First-principles data

formula; space group; system; method; remark; result; experiment
tetragonal Ti2Si; No. 140; point defect V_Si×, Si-rich; r²SCAN; -; "unrelaxed formation energy 3.57 eV; change of net moment 0.0 μB"; -
tetragonal Ir3Hf2Mg (101); No. 123; 9.0 Å film; mBEEF; -; density of states within about 0.2 eV of the Fermi level 0.487 states/eV per atom; -
rhombohedral PtRbCsH2; No. 160; point defect V_H, site 3a at 0 0 0.83; r2SCAN+rVV10 with HSE06 band edges; -; "transition level above valence band (+1/0) 1.23 eV; transition level below conduction band (+1/0) 2.00 eV; transition level above valence band (0/-1) 2.96 eV; transition level below conduction band (0/-1) 0.27 eV"; -
rhombohedral RhYSr3O6; No. 167; -; r²SCAN; -; "rms displacement at 298 K (Sr, c) 0.075 Å; rms displacement at 298 K (Sr, perpendicular to c) 0.075 Å; rms displacement at 298 K (Y, c) 0.058 Å; rms displacement at 298 K (Y, perpendicular to c) 0.066 Å; rms displacement at 298 K (Rh, c) 0.052 Å; rms displacement at 298 K (Rh, perpendicular to c) 0.057 Å"; -
tetragonal InCaTe2; No. 123; -; r2SCAN+rVV10; -; states at Fermi level with spin-orbit coupling 0.29 per eV per atom; -
tetragonal NiLaCa2Ba; No. 123; -; r²SCAN; -; "energy above hull 51 meV/atom; cohesive energy 3.01 eV/atom; density 3.70 g/cm³"; -
orthorhombic IrYbGe; No. 62; -; r²SCAN; -; "colour CIELAB (L*) 72; colour CIELAB (a*) 3; colour CIELAB (b*) 2; colour CIELAB (C*) 4"; -
Cu2SiS3; Cmc21; neutral Si vacancy, Si-rich; r²SCAN; -; unrelaxed formation energy 3.66 eV; -
tetragonal CuSr2PoO6; No. 87; -; r²SCAN; -; "sizes of spin moments (with spin-orbit coupling, Cu) 0.67 μB; net spin moment (with spin-orbit coupling) 1.00 μB per formula unit"; -
orthorhombic CoHPO3·H2O; No. 29; -; r2SCAN+U+rVV10; -; "energy above hull 11 meV/atom; density 2.96 g/cm³"; -
monoclinic IrRa3LiO6; No. 15; -; r²SCAN; -; sizes of spin moments (with spin-orbit coupling, Ir) 0.75 μB; -
cubic Ni3Sb; No. 221; -; r²SCAN; -; bulk modulus 184 GPa; -
tetragonal ZnBeGe2As4; No. 82; point defect C_As, in the growth that favours it most; r2SCAN with HSE06 band edges; -; "formation energy with Fermi level at valence band top (charge 0) 2.61 eV; formation energy with Fermi level at valence band top (charge -1) 2.63 eV"; -
CaBe2As2; P-3m1; electrons; r2SCAN with spin–orbit coupling; The undoped crystal's own electrons and holes change the coefficient by 10 μV/K or more up to 10¹⁸ per cm³ at 900 K, and the second set's often at heavier doping and lower temperature too. Those values hang on the gap, and on giving electrons and holes the same relaxation time. r2SCAN usually makes a gap too narrow. HSE06 gives these bands a gap of 1.14 eV; "highest power factor over relaxation time (300 K) 32 ×10¹⁰ W/(m K² s); highest power factor over relaxation time (600 K) 69 ×10¹⁰ W/(m K² s); highest power factor over relaxation time (900 K) 100 ×10¹⁰ W/(m K² s)"; -
trigonal Zn2MgN2; No. 164; -; r²SCAN; without LO-TO splitting; top optical phonon 448 cm-1; -
monoclinic Pd5Li6As (100); No. 12; -; r²SCAN; -; surface energy 0.93 J/m2; -
tetragonal AuTi2Zr; No. 131; -; r²SCAN; -; "quadrupole coupling size (Ti) 8.54 MHz; highest NQR line (Ti) 1.79 MHz"; -
Ba5Se4Te; Immm; -; PBEsol; -; volume 36.4 Å³/atom; -
hexagonal Ga3NiPt2Zr3; No. 189; -; PBEsol; -; energy of formation -0.91 eV/atom; -
orthorhombic Al3RhSc2YSi2; No. 38; -; r²SCAN; -; "reflectance (450 nm) 51 %; reflectance (550 nm) 47 %; reflectance (633 nm) 49 %; reflectance (650 nm) 49 %"; -
hexagonal Bi2GaY6; No. 189; -; r2SCAN+rVV10; -; "plasma frequency 1.52 eV; rms Fermi velocity 1.78 ×10⁵ m/s; resistivity times mean free path 47.0 ×10⁻¹⁶ Ω m²; lowest plasma frequency 1.10 eV; highest plasma frequency 2.13 eV; resistivity times mean free path along best axis 28.0 ×10⁻¹⁶ Ω m²"; -
tetragonal ordered PbSe0.75S0.25; No. 123; -; r2SCAN+rVV10; -; net moment 0.00 μB/atom; -
tetragonal Cu3Fe; No. 139; -; PBEsol; -; volume 11.4 Å³/atom; -
hexagonal V2CSb; No. 194; -; PBEsol; -; "elastic constant C33 256.0 GPa; elastic constant C44 51.53 GPa; Poisson's ratio (Hill average) 0.341; longitudinal speed of sound in a polycrystal 5.714 km/s; transverse speed of sound in a polycrystal 2.804 km/s; elastic Debye temperature 396.6 K"; -
Rb2YOsO6; Fm-3m; 189Os Mössbauer spectrum; r²SCAN; -; isomer shift against a source of ¹⁸⁹Ir (Os) -1.72 mm/s; -
TaSn; P213; -; r²SCAN; -; volume 19.9 Å³/atom; -
orthorhombic YSeF; No. 63; -; r²SCAN; -; volume 21.9 Å³/atom; YSeF (Pnma): volume 21.28 Å³/atom (diffraction)
orthorhombic Ga2HfSc; No. 38; -; r²SCAN; -; "quadrupole coupling size (Hf) 354 MHz; highest NQR line (Hf) 73.5 MHz"; -
ZnTi3N2; P63/mmc; (10-11) surface; r²SCAN; -; surface energy 1.90 J/m2; -
hexagonal Zn3Pt2Sc; No. 191; -; vdW-DF-C09; -; energy of formation -0.68 eV/atom; -
chopinite Mg3(PO4)2; P21/c; -; r²SCAN; -; "rms displacement along one axis at 0 K (Mg) 0.051 Å; rms displacement along one axis at 0 K (P) 0.039 Å; rms displacement along one axis at 0 K (O) 0.054 Å"; -
orthorhombic RuCoO3; No. 31; -; r2SCAN+U; -; "density 6.29 g/cm³; energy above competing phases 22 meV/atom; states at Fermi level 0.22 per eV per atom"; -